{"formula": "MnGe (cubic B20, P213, 8 atoms per cell, 300 K, synchrotron powder X-ray diffraction)", "source": "experimental", "cell volume [Å³]": 110}
{"formula": "Gd2Al6Si4Au (R-3m, hexagonal axes, 39 atoms per cell, 293 K, diffraction)", "source": "experimental", "cell volume [Å³]": 764}
{"formula": "Mg2Pb (Fm-3m, Z = 4, 300 K)", "source": "experimental", "cell volume [Å³]": 320}
{"formula": "MnNiGe (Pnma, Z = 4, 100 K, synchrotron powder XRD)", "source": "experimental", "cell volume [Å³]": 159}
{"formula": "C4H9O3N (P212121, Z = 4, 100 K, diffraction)", "source": "experimental", "cell volume [Å³]": 562}
{"formula": "C (2H-graphite, P63/mmc, 4 atoms per cell)", "source": "experimental", "cell volume [Å³]": 36}
{"formula": "C6H12O3N2 (P-1, Z = 2, diffraction)", "source": "experimental", "cell volume [Å³]": 393}
{"formula": "Rb2ZnCl4 (Pnma, Z = 4, diffraction)", "source": "experimental", "cell volume [Å³]": 838}
{"formula": "Na2MgAlF7 (Imma, 44 atoms per cell, diffraction)", "source": "experimental", "cell volume [Å³]": 512}
{"formula": "LiH (cubic, Fm-3m, 8 atoms per cell)", "source": "experimental", "cell volume [Å³]": 68}
{"formula": "CaMnO3 (orthorhombic distorted perovskite, Pnma, Z = 4, Pnma setting)", "source": "experimental", "cell volume [Å³]": 207}
{"formula": "KI (Pnma, Z = 4, diffraction)", "source": "experimental", "cell volume [Å³]": 316}
{"formula": "CuIr2S4 (Fd-3m, Z = 8, 295 K, diffraction)", "source": "experimental", "cell volume [Å³]": 955}
{"formula": "Tb (hcp, P63/mmc, 2 atoms per cell, 293 K)", "source": "experimental", "cell volume [Å³]": 63}
{"formula": "ThSn3 (L12, Pm-3m, 4 atoms per cell, 298 K, X-ray powder diffraction)", "source": "experimental", "cell volume [Å³]": 105}
{"formula": "Sb5PO10 (P212121, 64 atoms per cell, diffraction)", "source": "experimental", "cell volume [Å³]": 964}